With r2SCAN+rVV10, from the optical spectrum, we obtain for orthorhombic LiBaPo₃ in Cmcm a plasma energy of the free electrons of 5.69 eV. Calculations on rhombohedral K₄BeAs₂ in R3̄m with r2SCAN+rVV10 with independent particles and r2SCAN+rVV10's gap, where absorption reaches 1 per μm (remark: by direct transitions alone, 0.83 eV above the indirect gap) yield a photon energy at which absorption reaches 1 per μm of 2.13 eV. With PBE, we obtain for CeOs2 in Fd-3m a density of 15.58 g/cm³, an energy above competing phases of 11 meV/atom, a cohesive energy of 7.28 eV/atom and a states at Fermi level of 1.03 per eV per atom. Calculations on rhombohedral BaHf₃P₄ in R3̄m with PBE yield a formation energy of -1.20 eV/atom. Calculations on 6H-CsMnF₃ with r2SCAN yield a largest atomic moment of 4.26 μB, a magnetisation of 0.00 T and a lead of parallel spins over the best other order of -29 meV per magnetic atom. Experimentally, CsMnF3 (Pm-3m) has an ordered moment of 4.77 μB (for Mn, 10 K, neutron powder diffraction). Calculations on cubic CoRh in Pm3̄m with r2SCAN yield a magnetic moment of 1.65 μB/atom. Calculations on cubic BaAl₂ in Fd3̄m with r2SCAN yield a density of 4.13 g/cm³, an energy above competing phases of 60 meV/atom, a cohesive energy of 3.31 eV/atom and a states at Fermi level of 0.52 per eV per atom. With r2SCAN, we obtain for orthorhombic Eu₃ErGa₂ in Pmc2₁ (remark: 4f moments left out; the magnetic order is undecided) a magnetic moment of 1.15 μB/atom. With SCAN, we obtain for the rock-salt AlN(110) surface (4.3 Å film) a work function of 4.50 eV. When AlN (P63mc) is measured, the work function is 4.7 eV. With r2SCAN+rVV10, from the optical spectrum, we obtain for tetragonal SrIn₃ in I4/mcm a plasma energy of the free electrons of 5.51 eV. With LDA, we obtain for a sheet of TiPS3 in R-3 (3 layers) (remark: doubtful: it includes the strain energy of another functional's geometry) a cleavage energy of 0.35 J/m2. With r2SCAN+rVV10, we obtain for NOI in C2/m a density of 3.78 g/cm³, an energy above competing phases of 323 meV/atom and a cohesive energy of 2.86 eV/atom. With BEEF-vdW, we obtain for trigonal Ca₃N in P3̄m1 a magnetic moment of 0.00 μB/atom. Calculations on double perovskite Ca₂ZnWO₆ with r2SCAN yield an electronic permittivity by r2SCAN of 4.51. With HSE06, we obtain for hexagonal AuSiP in P6₃mc a volume of 20.4 Å³/atom. Calculations on rhombohedral LiMgH₃ in R3c with GW (G₀W₀@r2SCAN) yield a calculated band gap of 6.64 eV.